Simulation summary

VNbK₂S₄ (P-6m2); DFT (PBEsol); volume per atom: 18.8 Å^3/atom
AuCuPt₂Ba₄ (R3m), 1 + 1 superlattice; DFT (r2SCAN); volume per atom: 39.0 Å^3/atom
LaNaCl₄ (C2/c); r2SCAN+rVV10; volume per atom: 25.9 Å^3/atom
Zn₅Ti (Cmmm); DFT (r2SCAN); volume per atom: 14.4 Å^3/atom
CdPbBr₂I₂ (C2/m); DFT (LDA); volume per atom: 33.4 Å^3/atom
BiMg₂H (Pnma); DFT (r2SCAN); volume per atom: 20.1 Å^3/atom
Cu₃Ir (R-3m); DFT (r2SCAN); volume per atom: 12.4 Å^3/atom
Ga₂Ni₂Ca (P4/nmm); DFT (r2SCAN); volume per atom: 16.4 Å^3/atom
Bi₃SnPd₄Sr₂ (P-4m2); r2SCAN+rVV10; volume per atom: 24.5 Å^3/atom
Zn₃Ni₇ (C2/m), spins alternating (010) planes; DFT (PBEsol) (remark: doubtful: a label or description may not fit the structure that was computed); volume per atom: 11.0 Å^3/atom
C₁₁H₁₁NO₃S (P-1); r2SCAN+rVV10; volume per atom: 9.2 Å^3/atom
PdNiTeO₆ (P4₂nm); r2SCAN+U; volume per atom: 10.7 Å^3/atom
lithium niobate (LiNbO₃) (Pnma); DFT (r2SCAN); volume per atom: 10.5 Å^3/atom; vs measured: LiNbO3 (R3c): volume 10.62 Å³/atom (293 K, diffraction)
BaZr2O5 (Cmcm); DFT (r2SCAN); volume per atom: 15.2 Å^3/atom
(C₄H₄N₂)(C₂I₂F₄) (P-1); r2SCAN+rVV10; volume per atom: 14.1 Å^3/atom; vs measured: volume 15.10 Å³/atom (180 K, diffraction)
ordered AlP₀.₅As₀.₂₅Sb₀.₂₅ (R3m), +1.5% biaxial strain in the (0001) plane; PET-OMAD-S (machine-learned potential); volume per atom: 23.5 Å^3/atom